{"compound": "trigonal AgYS₂", "space_group": "P-3m1, #164", "system": "element: Ag", "method": "r2SCAN+rVV10, harmonic", "upper bound over lower bound of the lowest forbidden phonon frequency range (DFT-r2SCAN, 1 if there is none)": 1.08, "zero-point energy (r2SCAN) [meV atom⁻¹]": 30.3, "harmonic vibrational entropy at 298 K from r2SCAN [J/(mol K)]": 148.0, "Ag phonon band center from r2SCAN [1/cm]": 55, "average force constant of the Ag atoms from the r2SCAN meta-GGA [N/m]": 25, "RMS displacement of Ag along one axis at 0 K (r2SCAN) [Å]": 0.0596}
{"compound": "CaF2", "space_group": "Pnma", "method": "r2SCAN, harmonic", "upper bound over lower bound of the lowest forbidden phonon frequency range (DFT-r2SCAN, 1 if there is none)": 1, "zero-point energy (r2SCAN) [meV atom⁻¹]": 47.5, "harmonic vibrational entropy at 298 K from r2SCAN [J/(mol K)]": 70.8, "measured": "CaF2 (fluorite, Fm-3m): standard entropy = 68.87 J/(mol K) (298 K)"}
{"compound": "cubic Ta₄H₃", "space_group": "I-43d, #220", "method": "r2SCAN, harmonic", "upper bound over lower bound of the lowest forbidden phonon frequency range (DFT-r2SCAN, 1 if there is none)": 5.58, "zero-point energy (r2SCAN) [meV atom⁻¹]": 120.4, "harmonic vibrational entropy at 298 K from r2SCAN [J/(mol K)]": 147.7}
{"compound": "tetragonal AlBeHgCuTe₄", "space_group": "I-4, #82", "method": "r2SCAN, harmonic", "upper bound over lower bound of the lowest forbidden phonon frequency range (DFT-r2SCAN, 1 if there is none)": 1.07, "zero-point energy (r2SCAN) [meV atom⁻¹]": 30.2, "harmonic vibrational entropy at 298 K from r2SCAN [J/(mol K)]": 308.0}
{"compound": "Ca2ThF6", "space_group": "P63/mmc", "method": "r2SCAN+rVV10, harmonic", "upper bound over lower bound of the lowest forbidden phonon frequency range (DFT-r2SCAN, 1 if there is none)": 1, "zero-point energy (r2SCAN) [meV atom⁻¹]": 44.4, "harmonic vibrational entropy at 298 K from r2SCAN [J/(mol K)]": 229.5}
{"compound": "L12 In₃Sc", "method": "r2SCAN, harmonic", "upper bound over lower bound of the lowest forbidden phonon frequency range (DFT-r2SCAN, 1 if there is none)": 1, "zero-point energy (r2SCAN) [meV atom⁻¹]": 20.9, "harmonic vibrational entropy at 298 K from r2SCAN [J/(mol K)]": 170.0}
{"compound": "cubic zirconium oxysulfide (ZrOS)", "space_group": "P2₁3, #198", "method": "r2SCAN, harmonic", "upper bound over lower bound of the lowest forbidden phonon frequency range (DFT-r2SCAN, 1 if there is none)": 1.34, "zero-point energy (r2SCAN) [meV atom⁻¹]": 56.2, "harmonic vibrational entropy at 298 K from r2SCAN [J/(mol K)]": 63.3}
{"compound": "monoclinic BaKBO₃", "space_group": "C2/m, #12", "method": "r2SCAN+rVV10, harmonic", "upper bound over lower bound of the lowest forbidden phonon frequency range (DFT-r2SCAN, 1 if there is none)": 1.7, "zero-point energy (r2SCAN) [meV atom⁻¹]": 74.8, "harmonic vibrational entropy at 298 K from r2SCAN [J/(mol K)]": 148.2}
{"compound": "Cd4AsPI2", "space_group": "I-42m", "method": "r2SCAN+rVV10, harmonic", "upper bound over lower bound of the lowest forbidden phonon frequency range (DFT-r2SCAN, 1 if there is none)": 1.07, "zero-point energy (r2SCAN) [meV atom⁻¹]": 22.2, "harmonic vibrational entropy at 298 K from r2SCAN [J/(mol K)]": 372.8}
{"compound": "Y3ZnPO3F2", "space_group": "R-3m", "method": "r2SCAN, harmonic", "upper bound over lower bound of the lowest forbidden phonon frequency range (DFT-r2SCAN, 1 if there is none)": 1, "zero-point energy (r2SCAN) [meV atom⁻¹]": 52.0, "harmonic vibrational entropy at 298 K from r2SCAN [J/(mol K)]": 228}
{"compound": "tetragonal dysprosium vanadate (DyVO4)", "space_group": "I4₁/a, #88", "method": "r2SCAN, harmonic", "upper bound over lower bound of the lowest forbidden phonon frequency range (DFT-r2SCAN, 1 if there is none)": 1.44, "zero-point energy (r2SCAN) [meV atom⁻¹]": 71.9, "harmonic vibrational entropy at 298 K from r2SCAN [J/(mol K)]": 114.0, "measured": "DyVO4 (I41/amd): standard entropy = 148.3 J/(mol K) (298.15 K, adiabatic calorimetry)"}
{"compound": "trigonal Ga₃NaN₃H", "space_group": "P3m1, #156", "method": "r2SCAN, harmonic", "upper bound over lower bound of the lowest forbidden phonon frequency range (DFT-r2SCAN, 1 if there is none)": 1.23, "zero-point energy (r2SCAN) [meV atom⁻¹]": 85.0, "harmonic vibrational entropy at 298 K from r2SCAN [J/(mol K)]": 132.0}
{"compound": "monoclinic AlCa₃NaAs₂Se₂", "space_group": "P2/m, #10", "method": "r2SCAN+rVV10, harmonic", "upper bound over lower bound of the lowest forbidden phonon frequency range (DFT-r2SCAN, 1 if there is none)": 1, "zero-point energy (r2SCAN) [meV atom⁻¹]": 31.9, "harmonic vibrational entropy at 298 K from r2SCAN [J/(mol K)]": 294.3}
{"compound": "La2Ir2O7", "space_group": "Fd-3m", "method": "r2SCAN, harmonic", "upper bound over lower bound of the lowest forbidden phonon frequency range (DFT-r2SCAN, 1 if there is none)": 1, "zero-point energy (r2SCAN) [meV atom⁻¹]": 60.9, "harmonic vibrational entropy at 298 K from r2SCAN [J/(mol K)]": 236}
{"compound": "hexagonal Ga₂Co₃Er", "space_group": "P6/mmm, #191", "method": "r2SCAN, harmonic", "upper bound over lower bound of the lowest forbidden phonon frequency range (DFT-r2SCAN, 1 if there is none)": 1, "zero-point energy (r2SCAN) [meV atom⁻¹]": 30.8, "harmonic vibrational entropy at 298 K from r2SCAN [J/(mol K)]": 201.6}
{"compound": "delafossite CuCoO2", "space_group": "R-3m", "system": "element: Cu", "method": "r2SCAN, harmonic", "upper bound over lower bound of the lowest forbidden phonon frequency range (DFT-r2SCAN, 1 if there is none)": 1.08, "zero-point energy (r2SCAN) [meV atom⁻¹]": 76.4, "harmonic vibrational entropy at 298 K from r2SCAN [J/(mol K)]": 67.2, "Cu phonon band center from r2SCAN [1/cm]": 175, "average force constant of the Cu atoms from the r2SCAN meta-GGA [N/m]": 174, "RMS displacement of Cu along one axis at 0 K (r2SCAN) [Å]": 0.0444}
{"compound": "BaZn2(AsO4)2", "space_group": "R-3", "method": "r2SCAN, harmonic", "upper bound over lower bound of the lowest forbidden phonon frequency range (DFT-r2SCAN, 1 if there is none)": 1.09, "zero-point energy (r2SCAN) [meV atom⁻¹]": 66.8, "harmonic vibrational entropy at 298 K from r2SCAN [J/(mol K)]": 285}
{"compound": "orthorhombic MoPrN₂", "space_group": "Pnma, #62", "method": "r2SCAN, harmonic", "upper bound over lower bound of the lowest forbidden phonon frequency range (DFT-r2SCAN, 1 if there is none)": 1.21, "zero-point energy (r2SCAN) [meV atom⁻¹]": 61.0, "harmonic vibrational entropy at 298 K from r2SCAN [J/(mol K)]": 82.0}
{"compound": "trigonal RuTiBiO₆", "space_group": "P312, #149", "method": "harmonic phonons (r2SCAN, with PBEsol+U's Born charges)", "upper bound over lower bound of the lowest forbidden phonon frequency range (DFT-r2SCAN, 1 if there is none)": 1.07, "zero-point energy (r2SCAN) [meV atom⁻¹]": 63.6, "harmonic vibrational entropy at 298 K from r2SCAN [J/(mol K)]": 189.9, "harmonic heat capacity CV at 298 K (r2SCAN) [J/(mol K)]": 174.6}
{"compound": "tetragonal GaHg₂AgS₄", "space_group": "I-42m, #121", "method": "r2SCAN, harmonic", "upper bound over lower bound of the lowest forbidden phonon frequency range (DFT-r2SCAN, 1 if there is none)": 1.35, "zero-point energy (r2SCAN) [meV atom⁻¹]": 31.3, "harmonic vibrational entropy at 298 K from r2SCAN [J/(mol K)]": 317.6}
{"compound": "trigonal AlMn₅", "space_group": "P-3m1, #164", "method": "r2SCAN, harmonic", "upper bound over lower bound of the lowest forbidden phonon frequency range (DFT-r2SCAN, 1 if there is none)": 1.19, "zero-point energy (r2SCAN) [meV atom⁻¹]": 33.3, "harmonic vibrational entropy at 298 K from r2SCAN [J/(mol K)]": 189.6}
{"compound": "trigonal Sn₂Rh₃", "space_group": "P-3m1, #164", "method": "r2SCAN, harmonic", "upper bound over lower bound of the lowest forbidden phonon frequency range (DFT-r2SCAN, 1 if there is none)": 1, "zero-point energy (r2SCAN) [meV atom⁻¹]": 28.5, "harmonic vibrational entropy at 298 K from r2SCAN [J/(mol K)]": 176.0}
{"compound": "KIO3", "space_group": "R3c", "method": "r2SCAN, harmonic", "upper bound over lower bound of the lowest forbidden phonon frequency range (DFT-r2SCAN, 1 if there is none)": 1.66, "zero-point energy (r2SCAN) [meV atom⁻¹]": 52.5, "harmonic vibrational entropy at 298 K from r2SCAN [J/(mol K)]": 152.0, "measured": "KIO3 (P1): standard entropy = 151.4 J/(mol K) (298 K)"}
{"compound": "CdTe2", "space_group": "Pa-3", "system": "element: Te", "method": "r2SCAN+rVV10, harmonic", "upper bound over lower bound of the lowest forbidden phonon frequency range (DFT-r2SCAN, 1 if there is none)": 1.39, "zero-point energy (r2SCAN) [meV atom⁻¹]": 17.1, "harmonic vibrational entropy at 298 K from r2SCAN [J/(mol K)]": 146.4, "Te phonon band center from r2SCAN [1/cm]": 100, "average force constant of the Te atoms from the r2SCAN meta-GGA [N/m]": 91, "RMS displacement of Te along one axis at 0 K (r2SCAN) [Å]": 0.0416}